bismuthinite (Bi$_2$S$_3$), lead replacing bismuth (PbBi), 4c site (0.01, 0.25, 0.17) by HSE06 => ε(3+/+) − E$_v$ 0.35 eV, E$_c$ − ε(3+/+) 1.64 eV, ε(+/−) − E$_v$ 0.82 eV, E$_c$ − ε(+/−) 1.16 eV
CsBiMgSe3 (space group P21/m) by r2SCAN+rVV10 => m$_e$* (DOS) 0.74 m₀, N$_c$ at 300 K 1.6e+19 per cm³, E$_{CB2}$ − E$_{CB1}$ 0.55 eV, effective mass of a hole (m*$_h$) 1.1 m₀, valence-band density-of-states effective mass 2.7 m₀, hole effective density of states (Nv) at 300 K 1.1e+20 per cm³
Bi$_4$RuBr$_2$ (space group C2/m, monoclinic) by r2SCAN+rVV10 => pressure derivative of the band gap -160 meV/GPa, theoretical ∂E$_g$/∂(ln V) 2.89 eV, theoretical volume deformation potential of the minimum direct band gap 2.85 eV, B 18.1 GPa
Fe$_3$Nb$_2$Si (space group P6$_3$/mmc, hexagonal) by r2SCAN => magnetic moment per atom 0.00 Bohr magnetons per atom
(001)-oriented Ca$_4$N$_2$S surface (space group Cmcm, orthorhombic), CaS-terminated, with Ca beneath, from the bulk band edges by r2SCAN => surface ionization potential (IP) 2.77 eV
Hf3Ni2Cu4 (space group P-62m) by r2SCAN => Hf 5d projected DOS at the Fermi level (states/eV per Hf atom) 0.80, Ni 3d projected DOS at the Fermi level (states/eV per Ni atom) 0.25, Cu 3d projected DOS at the Fermi level (states/eV per Cu atom) 0.080
F$\bar{4}$3m gallium antimonide (110)/R$\bar{3}$m calcium cyanamide (01$\bar{1}$2) heterostructure by r2SCAN+rVV10 with HSE06 band edges => valence band offset (GaSb relative to CaCN$_2$) 1.50 eV, conduction band offset (GaSb relative to CaCN$_2$) -2.74 eV
Y$_2$TlK$_3$O$_6$ (space group C2/m, monoclinic) by r2SCAN shifted to the HSE06 gap => static index of refraction (electronic only) 1.93, ε$_∞$ 3.71, 589 nm refractive index 1.99, birefringence Δn at long wavelengths 0.114, optical anisotropy Δn (589 nm) 0.135, Abbe number V$_d$ 19
TiO2(B) (space group C2/m), Ni on Ti's site, site 4i at 0.1 0 0.21 by r2SCAN with HSE06 band edges => unpaired electron number in the q = +3 state 1, unpaired electron number in the q = +2 state 0.00, unpaired electron number in the q = 0 state 0.00, unpaired electron number in the q = -1 state 1, unpaired electron number in the q = -2 state 2
Ba$_2$V$_3$O$_9$H (space group P2$_1$/m, monoclinic) by r2SCAN+U and HSE06 => frequency of the strongest IR mode 3296 cm^-1, I$_{IR}$ of the strongest band 2630 km/mol, IR intensity summed over all modes 13510 km/mol, maximum polar-mode LO frequency ω$_{LO}$ 3323 cm^-1
ZnTaTiC (space group R3m, rhombohedral) by PBEsol (remark: without LO-TO splitting) => highest Γ-point phonon frequency 694 cm^-1
C2Br2F4 (space group P21/c) by r2SCAN with spin–orbit coupling => spin splitting of the valence band 0.00 meV, valence-band spin-splitting coefficient α 0.00 eV Å, conduction-band spin splitting 0.00 meV, conduction-band spin-splitting coefficient α 0.00 eV Å
h-BN (space group P6$_3$/mmc, hexagonal), missing boron atom (VB), Δμ at the growth limit of lowest defect ΔH$_f$ by r2SCAN+rVV10 with HSE06 band edges => ΔE$_f$(q = -3) with the Fermi energy at the VBM 18.43 eV
Cu$_6$Br$_5$Cl (space group P3m1, trigonal) by r2SCAN+rVV10 => heat of formation -0.35 eV per atom
NiN$_3$O$_9$ (space group Ima2, orthorhombic) by r2SCAN+U => magnetic moment per atom 0.08 Bohr magnetons per atom
SbSe$_2$ (space group C2/m, monoclinic), 2D form, 2-layer-thick film by SevenNet-l3i5+D3(BJ) (machine-learned potential) => cleavage energy 0.44 J m⁻²
Ba2ZnMoO6 (space group Fm-3m), La on Ba's site by r2SCAN with HSE06 band edges (remark: further charges may be stable) => ε(+/0) − E$_v$ 3.05 eV, E$_c$ − ε(+/0) 0.58 eV
pabstite (BaSnSi3O9), Sn-on-Si antisite defect, growth conditions giving the lowest defect formation energy by r2SCAN with HSE06 band edges => E$_{form}$ (E$_F$ at midgap) 1.83 eV
AgInF4 (space group P21/c) by r2SCAN => Ag root mean square displacement (1D RMSD) at 0 K 0.057 Å, In root mean square displacement (1D RMSD) at 0 K 0.039 Å, F root mean square displacement (1D RMSD) at 0 K 0.072 Å
BeZnO$_2$ (space group Pna2$_1$, orthorhombic), gap: HSE06 by the Bethe-Salpeter equation (on r2SCAN's bands, from HSE06's gap) => first optically allowed excitonic transition energy (using the HSE06 bandgap) 4.38 eV
ZnBaOS (space group Pca2$_1$, orthorhombic) by HSE06 => theoretical energy gap 3.06 eV [lab value: ZnBaOS (Cmcm): band gap = 3.9 eV (powder, diffuse reflectance)]
Ga$_6$CoSr (space group P4/mmm, tetragonal) by r2SCAN => plasma frequency ω$_p$ 4.85 eV, r.m.s. Fermi speed 6.49 ×10⁵ m/s, ρ$_{0λ}$ product 14.3 ×10⁻¹⁶ Ω m², minimum unscreened plasma frequency 3.93 eV, maximum plasma energy ħω_p 5.26 eV, ρ$_{0λ}$ along the best axis 12.2 ×10⁻¹⁶ Ω m²
Pd$_3$As$_2$P$_4$ (space group Pbca, orthorhombic) by r2SCAN => magnetic moment per atom 0.00 Bohr magnetons per atom
Ge$_3$Sn$_4$C$_3$ (space group R3m, rhombohedral) by r2SCAN => unit-cell parameter a 3.325 Å, unit-cell parameter c 60.40 Å, mass density 6.279 g cm⁻³, mean NN distance 2.203 Å, d$_{min}$(Sn–first shell) 2.185 Å, longest Sn bond length in the first coordination shell 3.325 Å
Sb2Se3 (space group R-3c), holes by r2SCAN with spin–orbit coupling (remark: The undoped crystal's own electrons and holes change the coefficient by 10 μV/K or more up to 10¹⁸ per cm³ at 300 K, up to 10¹⁹ at 600 K and up to 10²⁰ at 900 K, and the second set's often at heavier doping and lower temperature too. Those values, of which some even have their sign reversed, hang on the gap, and on giving electrons and holes the same relaxation time. r2SCAN usually makes a gap too narrow. HSE06 gives these bands a gap of 0.30 eV) => thermoelectric power (TEP) at 300 K with doping of 1e+18 per cubic centimetre 43 μV K⁻¹, thermoelectric power (TEP) at 300 K with doping of 1e+19 per cubic centimetre 142 μV K⁻¹, thermoelectric power (TEP) at 300 K with doping of 1e+20 per cubic centimetre 39 μV K⁻¹
Ti$_4$SrBa$_3$O$_{12}$ (space group I4mm, tetragonal) by r2SCAN with spin–orbit coupling => spin splitting of the valence band 0.00 meV, conduction-band spin splitting 0.00 meV
In$_6$Pd$_4$La (space group P$\bar{6}$m2, hexagonal) by r2SCAN => elastic stiffness constant C$_{11}$ 135 GPa, elastic stiffness constant C$_{12}$ 83.6 GPa, elastic stiffness constant C$_{13}$ 78.1 GPa, elastic stiffness constant C$_{33}$ 145 GPa, elastic stiffness constant C$_{44}$ 36.9 GPa
Hf3Al3C5 (space group P63/mmc) by r2SCAN => heat of formation -0.71 eV per atom
gamma′-PtFe$_3$N, double counting: fixed, bands: r2scan, kelvin: 600 by r2SCAN+DMFT at 600 K with no U on the anions and a fixed double counting => magnetic-ion character at the poorer band edge in DMFT, set to 0 if gapless or if a wide band determines the gap 0.00 %
Sr2TaN3 (space group Cmc21), W on Ta's site by r2SCAN with HSE06 band edges (remark: further charges may be stable) => emission FWHM at 300 K for hole capture in charge state 0 0.60 eV
C$_{18}$H$_{42}$N$_4$O$_4$ (space group P$\bar{1}$, triclinic) by HSE06 => theoretical smallest direct gap 7.16 eV, theoretical electronic band gap E$_g$ with SOC included 7.14 eV
Ru$_2$PrSi$_2$ (space group I4/mmm, tetragonal) by r2SCAN => average interband contribution to Im(ε) in the 800–2500 nm range 20